Calculated properties

formula	symmetry	system	experiment	functional	result
Si (silicon)	-	at p = 8 GPa	Si (Fd-3m) at ambient pressure: linear thermal expansion coefficient = 2.6 10⁻⁶/K (300 K), standard entropy = 18.81 J/(mol K) (298 K); Si (diamond, Fd-3m) at ambient pressure: Grüneisen parameter = 0.44; Si (fcc, Fd-3m) at ambient pressure: heat capacity = 19.7 J/(mol K) (293 K)	PET-OMAD-S (machine-learned potential)	average linear CTE at 300 K -1.133 10⁻⁶/K; thermodynamic Grüneisen parameter γth at 300 K -0.237; heat capacity at constant pressure (300 K) 19.41 J/(mol K); entropy at 298.15 K 20.07 J/(mol K)
stishovite (silica) (SiO2)	P4₂/mnm	at p = 16 GPa	SiO2 (P42/mnm) at ambient pressure: standard entropy = 24 J/(mol K) (polycrystal, 298.15 K, thermal relaxation calorimetry)	PET-OMAD-S (machine-learned potential)	entropy at 298.15 K 23.325 J/(mol K)
Li₃AgCl₄	Pm3̄m	-	-	PBEsol	average linear CTE at 300 K 39.63 10⁻⁶/K; entropy at 298.15 K 293.28 J/(mol K)
alpha-magnesium (Mg)	-	at p = 1 GPa	Mg (P63/mmc) at ambient pressure: linear thermal expansion coefficient = 26 10⁻⁶/K (along c, 293 K), Grüneisen parameter = 1.42; Mg (hcp, P63/mmc) at ambient pressure: linear thermal expansion coefficient = 24.8 10⁻⁶/K (polycrystal, 298 K), linear thermal expansion coefficient = 26.1 10⁻⁶/K (single crystal, in the basal plane, 293 to 373 K, direct dilatometry), heat capacity = 24.91 J/(mol K) (293 K, 99.9% pure)	PET-OMAD-S (machine-learned potential)	frequency of the lowest Γ-point optical mode (negative values denote imaginary frequencies) 131.4 cm-1; average linear CTE at 300 K 23.57 10⁻⁶/K; α⊥c(300 K) 28.84 10⁻⁶/K; CTE ∥ c at 300 K 13.02 10⁻⁶/K; thermodynamic Grüneisen parameter γth at 300 K 1.570; heat capacity at constant pressure (300 K) 24.14 J/(mol K)
AlB2-type TiB2	P6/mmm	-	standard entropy = 28.45 J/(mol K) (298 K)	PBEsol	entropy at 298.15 K 27.117 J/(mol K)
DyPtGe	Pnma	-	-	PBEsol, harmonic	PBEsol vibrational entropy S_vib at 298 K 122.1 J/(mol K); PBEsol frequency of the softest cell-doubling mode (negative values denote imaginary modes) 45 cm-1; ω_max(Γ) (PBEsol, no NAC) 233 cm-1; PBEsol mean phonon frequency ⟨ω⟩ 124 cm-1; harmonic ZPVE at the GGA-PBEsol level 23.0 meV/atom; edge ratio ν_high/ν_low of the lowest-frequency vibrational band gap calculated with PBEsol (1 if no gap opens) 1.22
CsLiBrCl	P4/nmm	-	-	PBEsol, quasi-harmonic to first order, at constant pressure, with the electrons' part, if any	isobaric heat capacity Cp at 300 K (PBEsol) 103.2 J/(mol K)
Ni₃CdZn₂	P4/mmm	-	-	a learned potential, harmonic, at constant volume, on a structure that the potential relaxed and DFT didn't	harmonic vibrational heat capacity at T = 298 K using a machine-learning force field (MLFF) 141.0 J/(mol K)
γ-TiAl	P4/mmm	-	TiAl (δ): standard entropy = 52.3 J/(mol K) (298 K); TiAl (γ, P4/mmm): linear thermal expansion coefficient = 11 10⁻⁶/K (polycrystal, 300 K)	PBEsol	frequency of the lowest Γ-point optical mode (negative values denote imaginary frequencies) 270.4 cm-1; average linear CTE at 300 K 9.223 10⁻⁶/K; thermodynamic Grüneisen parameter γth at 300 K 1.387; heat capacity at constant pressure (300 K) 46.14 J/(mol K); entropy at 298.15 K 48.32 J/(mol K)
Os₂VAl	Fm3̄m	-	-	r²SCAN, harmonic	r2SCAN ratio of the top to the bottom of the first phonon gap (1 if gapless) 1.05; phonon zero-point energy computed with the r2SCAN functional 41.9 meV/atom; DFT (r2SCAN) vibrational entropy at T = 298 K 106.4 J/(mol K)
NbSeBr	R3m	-	-	a learned potential, harmonic, at constant volume, on a structure that the potential relaxed and DFT didn't	harmonic vibrational heat capacity at T = 298 K using a machine-learning force field (MLFF) 69.3 J/(mol K)
LiNi₂Ga₃	P3̄m1	-	-	r²SCAN, quasi-harmonic to first order, at constant pressure, with the electrons' part, if any	heat capacity at constant pressure at 300 K (r2SCAN) 142.8 J/(mol K)
KScW2O8	C2/c	-	-	r²SCAN, harmonic, at constant volume	r²SCAN-calculated harmonic lattice heat capacity Cv at 298 K 223 J/(mol K)
B2 ZrRu	Pm-3m	-	-	PBEsol	average linear CTE at 300 K 6.416 10⁻⁶/K; thermodynamic Grüneisen parameter γth at 300 K 1.645; heat capacity at constant pressure (300 K) 47.94 J/(mol K); entropy at 298.15 K 63.34 J/(mol K)
Rb₃Cl₂	R3̄m	-	-	PBEsol, harmonic	edge ratio ν_high/ν_low of the lowest-frequency vibrational band gap calculated with PBEsol (1 if no gap opens) 1.13; harmonic ZPVE at the GGA-PBEsol level 14.1 meV/atom; PBEsol vibrational entropy S_vib at 298 K 264.0 J/(mol K); PBEsol harmonic phonon heat capacity CV at 298 K 123.0 J/(mol K)
AlB₅N₆	P31m	-	-	PBEsol	average linear CTE at 300 K 2.052 10⁻⁶/K; thermodynamic Grüneisen parameter γth at 300 K 0.839; heat capacity at constant pressure (300 K) 118.72 J/(mol K); entropy at 298.15 K 58.72 J/(mol K)